Simulation summary

1. trigonal Li15Mg6Cu15Sb4 (P-3m1, trigonal): PBEsol volume per atom 16 A^3/atom
2. monoclinic Ag4CuNiSn2 (Pm, monoclinic), ε_biax = -2.4% in the (001) plane: MACE-MPA-0 (machine-learned potential) volume per atom 17 A^3/atom
3. tetragonal Th2GeO2 (I4/mmm, tetragonal): r²SCAN volume per atom 19 A^3/atom
4. rhombohedral AgB6S3 (R-3, rhombohedral): PBE volume per atom 12 A^3/atom
5. zincblende cadmium telluride (F-43m, cubic), ε_biax = -1.5% in the (001) plane: PBEsol volume per atom 34 A^3/atom [measured: unstrained CdTe (F-43m): volume = 34.01 Å³/atom (diffraction)]
6. beta-sodium azide: HSE06 volume per atom 15 A^3/atom
7. LiLaSnP2 (C2/m): r²SCAN volume per atom 26 A^3/atom
8. orthorhombic CaGa (Cmcm, orthorhombic): PBEsol volume per atom 25 A^3/atom
9. Li2ZrN2 (P-3m1), -1.6% biaxial strain in the (0001) plane: MACE-MPA-0 (machine-learned potential) volume per atom 10 A^3/atom
10. Sr18Dy7Ga5O36 (P-3): HSE06 volume per atom 14 A^3/atom
11. CsCl-type CdAg: PBEsol volume per atom 18 A^3/atom [measured: volume = 18.46 Å³/atom (diffraction)]
12. Cs2LiThBr6 (R-3m): r2SCAN+rVV10 volume per atom 35 A^3/atom
13. orthorhombic Rb2PbO3 (Cmc21, orthorhombic): PBE volume per atom 21 A^3/atom [measured: volume = 20.34 Å³/atom (diffraction)]
14. B3 beryllium telluride, ε_biax = -0.8% in the (001) plane: PET-MAD-S 1.6 (machine-learned potential) volume per atom 22 A^3/atom
15. triclinic AcICl3 (P-1, triclinic): r2SCAN+rVV10 volume per atom 31 A^3/atom
16. B3 aluminum arsenide, ε_biax = -1% in the (111) plane: PBE volume per atom 23 A^3/atom [measured: unstrained AlAs (F-43m): volume = 22.67 Å³/atom (diffraction)]
17. shandite-type Ni3Sn2S2 (R-3m): PBEsol volume per atom 16 A^3/atom [measured: volume = 16.19 Å³/atom (diffraction)]
18. tetragonal Sr2CoFeO6 (I4/mmm, tetragonal): r²SCAN volume per atom 11 A^3/atom
19. cubic indium phosphide (F-43m, cubic), ε_biax = -0.5% in the (001) plane: LDA volume per atom 25 A^3/atom [measured: unstrained InP (F-43m): volume = 25.41 Å³/atom (diffraction)]
20. rhombohedral CuMgCl3 (R-3c, rhombohedral): r²SCAN volume per atom 20 A^3/atom
21. orthorhombic HoNiSi3 (Cmmm, orthorhombic): r²SCAN volume per atom 16 A^3/atom
22. monoclinic Pd3Mo2Cl12 (P2/m, monoclinic): r2SCAN+U+rVV10 volume per atom 22 A^3/atom
23. trigonal Yb2O2(CN2) (P-3m1, trigonal): r²SCAN volume per atom 13 A^3/atom
24. hexagonal Ti2Sn (P63/mmc, hexagonal): r2SCAN+rVV10 volume per atom 18 A^3/atom [measured: volume = 17.81 Å³/atom (diffraction)]